Q: What does DFT (r2SCAN) give for Ba5Au5Zn2 [C2/m, #12]?
A: The cell volume per atom is 31.0 Å³ per atom.

Q: What does r²SCAN+rVV10 give for TaSeS [P3m1]?
A: The Ta-5d N(EF) per eV per Ta atom is 1.12, the Se-4p N(EF) per eV per Se atom is 0.18 and the S-3p N(EF) per eV per S atom is 0.20.

Task: estimate the r²SCAN+U result for Cs2NaMnF6 [C2/m, #12].
Answer: ΘCW -0.060 K

Q: What does DFT (r2SCAN) give for Mg3Ir2RhSn3 [P-62m, #189] (on the lattice of Mg3Ir2RhGa3)?
A: The phonon-limited in-plane resistivity ρab at room temperature is 10.30 uOhm cm, the ρc (phonon-limited, 300 K) is 24.58 uOhm cm, the electron-phonon coupling strength λ is 0.271 and the electronic mean free path at room temperature is 15.34 nm.

Task: estimate the DFT (r2SCAN) result for the (100) facet of ordered Mg0.25Cd0.75SiAs2 [P1, #1].
Answer: E_surf 0.58 J/m²

Task: estimate the DFT (r2SCAN) result for SrCaAgGa [F-43m].
Answer: optical dielectric constant (real part, 633 nm) -0.70 and ε2 at 633 nm 9.0

Q: What does r²SCAN+rVV10 give for PdNiAs [P-62m, #189]?
A: The density of states within about 0.2 eV of the Fermi energy is 0.600 states/eV per atom.

Task: estimate the DFT (r2SCAN) result for Zr3Ti3CoSe2 [P-62m].
Answer: elastic modulus c11 229 GPa, elastic modulus c12 90.2 GPa, elastic modulus c13 95.4 GPa, elastic modulus c33 237 GPa and elastic modulus c44 98.0 GPa

Q: What does RPA@r²SCAN give for KLiZn3O4 [Cm, #8]?
A: The heat of formation is -1.77 eV/atom.

Q: What does DFT (r2SCAN) give for Bi2Ti2O7 [Fd-3m]?
A: The modulus of rigidity is 81.2 GPa, the Young's modulus of elasticity is 213 GPa, the Poisson's ratio σ is 0.31, the theoretical density is 7.56 g/cc, the bulk modulus of elasticity is 190 GPa and the universal elastic anisotropy (AU) is 0.02.

Q: What does DFT (r2SCAN) give for tetragonal NbO(PO4)?
A: The Nb root mean square displacement (1D RMSD) at 298 K is 0.059 Å, the P root mean square displacement (1D RMSD) at 298 K is 0.065 Å and the O root mean square displacement (1D RMSD) at 298 K is 0.093 Å.

Task: estimate the DFT (r2SCAN) result for Sc5Si3 [P63/mcm, #193].
Answer: Sc-3d N(EF) per eV per Sc atom 0.84 and Si-3p N(EF) per eV per Si atom 0.080

Q: What does DFT (r2SCAN) give for the (100) surface of La3Ni4Al2 [C2/m] (ending in Ni over La and, on the other side, ending in La over Ni)?
A: The average surface formation energy is 1.08 J/m² and the isotropic part of the mean tensile surface stress is 0.7 N/m.

Q: What does DD-RSH-CAM give for CrCdGaF6 [P312]?
A: The maximum local spin moment is 2.928 μB.

Q: What does HSE06 + SOC give for electrons in the conduction band of Cs4PbCl6 [R-3c, #167] (remark: The electrons are so heavy that they may hop rather than move in bands, which the calculation assumes)?
A: The absolute Seebeck coefficient S(T = 600 K) at doping level N = 1e+18 cm⁻³ is -717 μV K⁻¹, the absolute Seebeck coefficient S(T = 600 K) at doping level N = 1e+19 cm⁻³ is -518 μV K⁻¹, the absolute Seebeck coefficient S(T = 600 K) at doping level N = 1e+20 cm⁻³ is -318 μV K⁻¹ and the absolute Seebeck coefficient S(T = 600 K) at doping level N = 1e+21 cm⁻³ is -107 μV K⁻¹.

Task: estimate the DFT (r2SCAN) result for the (0001) facet of Ta4C3SCl [R3m, #160].
Answer: E_surf 0.09 J/m²

Q: What does hybrid DFT (HSE06) give for the (001) facet of orthorhombic YVO3 (7.8 Å film)?
A: The maximum local spin moment is 1.645 μB.

Task: estimate the DFT-PBEsol result for ordered Ca0.8Ba0.2Te [I4/mmm, #139] (on the lattice of Ca4PbTe5).
Answer: frequency of the lowest Γ-point optical mode (negative values denote imaginary frequencies) 29.66 cm⁻¹

Q: What does DFT (r2SCAN) give for TiMnGa5 [P4/mmm, #123]?
A: The ρ × λ (worst axis) is 30.6 ×10⁻¹⁶ Ω m².

Q: What does DFT (r2SCAN) give for Ce2Ni7P4 [Pmn21, #31]?
A: The ρ × λ (worst axis) is 50.5 ×10⁻¹⁶ Ω m².

Q: What does hybrid DFT (HSE06) give for rock-salt CaO (+1.8% shear strain between [110] and [001])?
A: The computed minimum direct energy gap is 5.700 eV, the strain energy per atom is 1.133 meV/atom and the shear component of the stress tensor is 1.460 GPa.
In the lab, unstrained CaO (Fm-3m) shows a smallest direct gap of 7.08 eV (assigned to Γ though others put the least direct gap at X, at an unstated temperature).

Task: estimate the DFT (r2SCAN) result for Sc3Mg2Cu3 [Immm] (remark: metallic, and in good metals electrons carry most of the heat).
Answer: bulk-to-shear modulus ratio 1.95, compressional wave velocity 5.35 km s⁻¹, transverse acoustic velocity 2.95 km s⁻¹, average elastic wave velocity vm 3.29 km s⁻¹, TD 372 K and minimum lattice contribution to the thermal conductivity 0.90 W/m·K

Task: estimate the DFT (r2SCAN) result for ordered CaZr0.5Ti0.5O3 [P21/c, #14] (at 600 K).
Answer: κL 2.6 W/m·K, isotopically pure κph 2.6 W/m·K, lattice thermal conductivity at a grain size of 100 nm 2.4 W/m·K, lattice thermal diffusivity (D_lat) 0.81 mm²/s, constant-volume heat capacity 3.23 MJ/(m³ K) and heat-capacity-weighted relative anharmonic linewidth (% of phonon frequency) 7.0

Q: What does DFT (r2SCAN) give for MgTlBi [F-43m]?
A: The cell volume per atom is 30.1 Å³ per atom.

Task: estimate the PET-OMAD-S+D3(BJ) (machine-learned potential) result for ordered Ge0.5Si0.5C [P-6m2, #187] (+1% uniaxial strain along [1-100]).
Answer: cell volume per atom 14.2 Å³ per atom

Q: What does hybrid DFT (HSE06) give for Ti3MoC4 [C2/m, #12]?
A: The computed band gap Eg is 0.00 eV.

Q: What does DFT (r2SCAN) give for BaRhPt2In4 [R-3m, #166]?
A: The Im ε_inter at ħω = 0.5 eV is 27, the Im ε_inter at ħω = 0.75 eV is 36, the Im ε_inter at ħω = 1 eV is 29, the Im ε_inter at ħω = 1.25 eV is 24, the Im ε_inter at ħω = 1.5 eV is 19 and the Im ε_inter at ħω = 2 eV is 12.

Task: estimate the PET-OMat-S (machine-learned potential) result for ordered AlP0.75As0.25 [P-4m2, #115].
Answer: cell volume per atom 21.5 Å³ per atom

Q: What does DFT (r2SCAN) give for Au3O2(CO3)2 [P21/c, #14]?
A: The elastic modulus c46 is 9.0 GPa.

Task: estimate the r²SCAN+rVV10 result for BaAu2SnSe4 [Ama2, #40].
Answer: cell volume per atom 28.4 Å³ per atom

Q: What does DFT-PBEsol give for AlSc4Zr [P4/mmm]?
A: The density of states within about 0.2 eV of the Fermi energy is 1.163 states/eV per atom, the Hill shear modulus is 39.12 GPa, the modulus of elasticity (Hill average) is 98.63 GPa, the elastic tensor component C11 is 121.7 GPa, the elastic tensor component C12 is 22.71 GPa and the elastic tensor component C13 is 59.59 GPa.

Task: estimate the r²SCAN+rVV10 result for ordered Sr0.75Ca0.25Br1.5Cl0.5 [C2/m, #12].
Answer: E_above_hull 76 meV/atom, E_coh 4.09 eV/atom and theoretical density 3.43 g/cc